Computed values

Formula; Space group; Case; Theory; Result; measured
HgLi₂SiTe₄; No. 121; -; full matrix elements in PBEsol, on HSE06's bands; electron mobility from full matrix elements 460 cm²/(V s); -
Zr₂RbSe₆; No. 71; -; r2SCAN+rVV10; "permittivity at 633 nm (ε1) 4.8; permittivity at 633 nm (ε2) 3.6"; -
ε-cobalt; No. 213; dilute Ge dopant; r²SCAN; "heat of solution of Ge on Co's site 0.21 eV; heat of solution of Ge on Co's site at saturation 0.42 eV; change of volume by one atom of Ge on Co's site 3.6 Å³"; -
TiAl3-type Pd₃Ta; -; +3% (001) biaxial strain; EAM (force field); lowest optical phonon at the zone centre (negative if imaginary) 95.02 cm⁻¹; -
Ni2HfSn; P63/mmc; -; r²SCAN; "plasma frequency 3.65 eV; rms Fermi velocity 3.30 ×10⁵ m/s; resistivity times mean free path 14.3 ×10⁻¹⁶ Ω m²; lowest plasma frequency 2.63 eV; highest plasma frequency 4.07 eV; resistivity times mean free path along best axis 12.6 ×10⁻¹⁶ Ω m²"; -
CoNiB2; Amm2; at 4 GPa; PET-OMat-S (machine-learned potential); volume 7.8 Å³/atom; -
ordered ScAl₀.₂₅In₀.₇₅O₃; No. 2; -; HSE; volume 11.2 Å³/atom; -
SrF₂(110) [Fm3̄m] on CuGaTe₂(110) [I4̄2d]; -; -; r2SCAN+rVV10; "work of separation 0.584 J/m²; shortest distance across 1.93 Å; interface dipole -1.84 eV"; -
L10 IrNb; -; -; r²SCAN; volume 15.8 Å³/atom; volume 15.66 Å³/atom (diffraction)
Sn₃GeSi₉C; No. 8; -; PET-OMat-S (machine-learned potential); volume 21.4 Å³/atom; -
ordered Mg₀.₅Zn₀.₅Hf₀.₅Zr₀.₅; No. 99; -; GGA-PBEsol; "resistivity times mean free path, ρλ (in the basal plane) 10.45 10⁻¹⁶ Ω m²; resistivity times mean free path, ρλ (along c) 28.56 10⁻¹⁶ Ω m²; Poisson's ratio (Hill average) 0.274; longitudinal speed of sound in a polycrystal 4.237 km/s; transverse speed of sound in a polycrystal 2.363 km/s; elastic Debye temperature 290.2 K"; -
SnAlMn; No. 62; +1.6% (001) biaxial strain; optB88-vdW; theoretical band gap 0.44 eV; -
ordered In₀.₂₅Ga₀.₅Al₀.₂₅Sb; No. 111; (001) biaxial strain, ε∥ = +2%, ε⊥ = 0; r²SCAN; lowest optical phonon at the zone centre (negative if imaginary) 51.74 cm⁻¹; -
TiO₂(100) [P4₂/mnm] on CuRhO₂(011̄2) [R3̄m]; -; -; r2SCAN+rVV10; "work of separation 1.16 J/m²; shortest distance across 1.96 Å; interface dipole 0.96 eV"; -
Pca21 HfO2(110) on I4/mcm CsN3(112); -; -; r2SCAN+rVV10; "work of separation 0.89 J/m²; shortest distance across 2.28 Å; interface dipole 1.94 eV"; -
Ni₁₅Fe₂La₂; No. 166; -; r²SCAN; "resistivity times mean free path along worst axis 18.2 ×10⁻¹⁶ Ω m²; spin polarisation of current 55 %"; -